{"compound": "Ta-Nb-Pt compound TaNbPt₂", "space_group": "Cmmm", "method": "r²SCAN", "Drude plasma energy ħΩ_p [eV]": 6.33, "RMS Fermi velocity [×10⁵ m/s]": 6.85, "electrical resistivity times electron MFP [×10⁻¹⁶ Ω m²]": 9.00, "smallest principal plasma frequency [eV]": 6.18, "ωp,max [eV]": 6.57, "resistivity × MFP along the best axis [×10⁻¹⁶ Ω m²]": 8.36}
{"compound": "CaBiTiO5", "space_group": "P21/c", "method": "r²SCAN", "remark": "has imaginary modes", "largest imaginary phonon frequency [1/cm]": -428}
{"compound": "GaAl₄N₂P₃", "space_group": "I4̄m2", "method": "PBEsol", "mean atomic volume [Å³ per atom]": 15.7}
{"compound": "zinc tin selenide (ZnSn₂Se₄)", "space_group": "C2", "method": "r2SCAN and r2SCAN+rVV10", "static relative permittivity": 19.4}
{"compound": "iron silicide (FeSi)", "space_group": "P6/mmm", "method": "r²SCAN", "net magnetization [μB/atom]": 0.00, "experiment": "FeSi (phase not stated): saturation moment per atom = 0.1 μB (5 K, disordered alloy, per Fe atom, magnetisation measurements)"}
{"compound": "scandium zirconium ruthenium silicide (Sc₂ZrRu₃Si₃)", "space_group": "Amm2", "method": "r²SCAN", "μ_0M_s [T]": 0.005, "spin polarization at the Fermi level [%]": 7}
{"compound": "cesium protactinium rhenium oxide (Cs₂Pa₃ReO₁₂)", "space_group": "R3̄m", "method": "HSE06", "theoretical minimum direct band gap [eV]": 3.42, "theoretical band gap with SOC [eV]": 3.03, "theoretical spin-orbit-corrected direct band-gap energy [eV]": 3.07}
{"compound": "Ba3Ag2Te4", "space_group": "C2/m", "system": "holes", "method": "r2SCAN + spin-orbit coupling", "maximum power factor per unit relaxation time (PF/τ) at room temperature [×10¹⁰ W/(m K² s)]": 6.6, "maximum power factor per unit relaxation time (PF/τ) at 600 K [×10¹⁰ W/(m K² s)]": 17, "maximum power factor per unit relaxation time (PF/τ) at 900 K [×10¹⁰ W/(m K² s)]": 25}
{"compound": "BaLaSiGe", "space_group": "Cmc2₁", "method": "PBEsol+D3(BJ)", "remark": "doubtful: it includes the strain energy of another functional's geometry", "formation energy [eV/atom]": -0.71}
{"compound": "BeZn3S2Se2", "space_group": "Pm", "method": "PET-MAD-S 1.6 (machine-learned potential)", "lowest ω_opt(Γ) (< 0 if imaginary) [1/cm]": 58.71}
{"compound": "chromium carbide (Cr₃C₂)", "space_group": "Pnma", "method": "vdW-DF3-opt2", "formation energy [eV/atom]": -0.19, "experiment": "formation enthalpy = -87.8 kJ/mol, or -0.182 eV/atom (orthorhombic, 298 K)"}
{"compound": "τ-Co₂₃B₆", "method": "r²SCAN", "imaginary dielectric function ε2 (interband only) at 3 eV": 15, "imaginary dielectric function ε2 (interband only) at 5 eV": 7.0}
{"compound": "La-Ru-Cu-Au compound La₄RuCuAu₂", "space_group": "Pmm2", "method": "PET-OMAD-S (machine-learned potential)", "formation energy [eV/atom]": -0.54}
{"compound": "La-Fe-Sn compound La₂Fe₃Sn₅", "space_group": "I4̄2m", "method": "r²SCAN", "formation energy [eV/atom]": -0.19}
{"compound": "rubidium bismuth uranium telluride (Rb₃Bi₃UTe₈)", "space_group": "R3̄m", "method": "r2SCAN+rVV10", "hole effective mass mh* in the (001) plane [mₑ]": 9.8}
{"compound": "lanthanum germanide (La₅Ge₃)", "space_group": "P6₃/mcm", "method": "rVV10", "lattice parameter along the a axis [angstrom]": 9.085, "length of lattice vector c [angstrom]": 6.963, "experiment": "a = 8.958, c = 6.795 Å (Mn5Si3 type, x-ray diffraction)"}
{"compound": "zirconium tin selenide (ZrSnSe₄)", "space_group": "P3̄m1", "method": "DD-RSH-CAM with spin-orbit coupling", "theoretical bandgap energy [eV]": 0.93}
{"compound": "V-Cr-Rh compound VCrRh₂", "space_group": "I4/mmm", "system": "double counting: fixed, bands: r2scan, kelvin: 600", "method": "r2SCAN+DMFT at 600 K with a fixed double counting", "relative DMFT spectral weight of the magnetic ions at the poorer gap edge (taken as 0 for no gap or a gap set by a wide band) [%]": 0.00}
{"compound": "lithium mercury rhodium fluoride (Li₂HgRhF₈)", "space_group": "Cmmm", "method": "r²SCAN", "net magnetization [μB/atom]": 0.00}
{"compound": "scandium telluride (ScTe)", "space_group": "P4/nmm", "method": "r2SCAN+SOC", "mean atomic volume [Å³ per atom]": 25.6, "experiment": "ScTe (P63/mmc): volume = 24.71 Å³/atom (293 K, diffraction)"}
{"compound": "Ca3Co(CN)3", "space_group": "P63/m", "method": "HSE06", "theoretical bandgap energy [eV]": 1.68}
{"compound": "Y₂GeO₅", "space_group": "Cmc2₁", "system": "+1% isotropic strain within the (001) plane", "method": "PBEsol", "lowest ω_opt(Γ) (< 0 if imaginary) [1/cm]": 87.05, "direction-averaged optical dielectric constant": 4.081, "directionally averaged long-wavelength refractive index": 2.020, "experiment": "unstrained Y2GeO5 (phase not stated): refractive index = 1.848"}
{"compound": "MgCdZnTeO₆", "space_group": "R3", "method": "r²SCAN", "formation energy [eV/atom]": -1.69}
{"compound": "a-In₂O₃-ZnO (molar ratio 77:23)", "method": "r2SCAN+rVV10", "remark": "a learned potential made the glass; this method failed its lab check; its conductivities tend to be low", "diffuson thermal conductivity (Allen-Feldman) at room temperature [W/m·K]": 0.807, "thermal diffusivity D at room temperature [mm²/s]": 0.321}